| Compound | Symmetry | Case | Method | V/N [Å³ per atom] | experimental value |
|---|---|---|---|---|---|
| TiW2Ir | P42/mmc | - | PET-OMat-S (machine-learned potential) | 15.7 | - |
| monoclinic Al1 La1 Ru1 | C2/m | - | PBEsol | 21.3 | - |
| monoclinic Al2 As2 In3 N1 P2 | Cm | - | PBEsol | 21.7 | - |
| monoclinic Ge1 Rb2 S3 | C2/m | - | HSE06 | 31.8 | volume 30.40 Å³/atom (296 K, diffraction) |
| monoclinic Bi2 Mg1 Te4 | C2/m | - | r2SCAN+rVV10 | 33.0 | - |
| cubic Fe1 Hf1 Ir1 Zn1 | F-43m | - | r2SCAN+rVV10 | 14.9 | - |
| orthorhombic As4 La3 Ni4 | Immm | - | r2SCAN | 19.0 | - |
| monoclinic As2 Nb1 | C2/m | -1.5% (100) biaxial strain | HISS+SOC | 17.3 | unstrained As2 Nb1 (C2/m): volume 18.01 Å³/atom (295 K, diffraction) |
| trigonal H2 S1 Sc2 Se1 | P-3m1 | - | PBEsol | 12.9 | - |
| tetragonal Ca5 Ga2 Pd1 | I4/mcm | - | r2SCAN | 28.0 | - |
| Zr2GeSnO8 | I-4 | - | rigid-ion Morse (force field) | 11.0 | - |
| trigonal Hf5 S2 Se4 Te4 | P3m1 | - | rev-vdW-DF2 | 26.2 | - |
| K2NaDyF6 | I4/m | - | r2SCAN | 16.3 | - |
| monoclinic Ba1 N3 W1 | P2 | - | r2SCAN | 18.6 | - |
| triclinic C4H5BrClN3 | P-1 | +3% (001) biaxial strain | HSE06+D3 | 12.6 | unstrained C4H5BrClN3 (P-1): volume 11.97 Å³/atom (158 K, diffraction) |
| trigonal Br1 Cl1 Gd1 H1 | P-3m1 | - | r2SCAN+rVV10 | 21.3 | - |
| rhombohedral Cd1 Hg2 Mg1 Se4 | R3m | R3m site ordering, fraction of unlike pairs = 10% | SevenNet-0+D3(BJ) (machine-learned potential) | 28.4 | - |
| orthorhombic Au1 Ga2 Hg1 | Cmcm | - | PET-OMat-S (machine-learned potential) | 20.7 | - |
| CaMgNi4 | F-43m | - | PBEsol | 13.7 | - |
| W2Mo2SeS7 | P1 | - | r2SCAN+rVV10 | 18.4 | - |
| tetragonal Ba2 Co1 N1 Pd1 | P4/mmm | - | r2SCAN | 22.9 | - |
| hexagonal Ga2 N6 Na3 Tl3 | P-6 | - | PBEsol | 15.5 | - |
| orthorhombic B2 Cu1 Zr2 | Cmmm | - | PET-OMAD-S (machine-learned potential) | 12.9 | - |
| triclinic Fe5 Mn3 O12 | P1 | - | r2SCAN+U | 10.5 | - |
| Ga6NSb2PAs2 | Pm | - | PET-OMAD-S (machine-learned potential) | 21.9 | - |
| Ga4TeSe3 | P63mc | - | r2SCAN+rVV10 | 26.0 | - |
| trigonal Al1 Ga1 In1 N3 | P3m1 | - | SCAN+rVV10 | 12.3 | - |
| monoclinic As3 Sr1 | C2/m | - | r2SCAN+rVV10 | 25.3 | - |
| tetragonal Mg1 O3 Sn1 | P4mm | - | r2SCAN+rVV10 | 13.5 | - |
| tetragonal Bi1 Lu1 O4 | P4/nbm | - | B3LYP | 13.0 | - |
| rhombohedral Co1 F8 K3 Na3 | R-3m | - | r2SCAN+U | 15.6 | - |
| NaNdF4 | P3 | - | r2SCAN0 | 13.0 | - |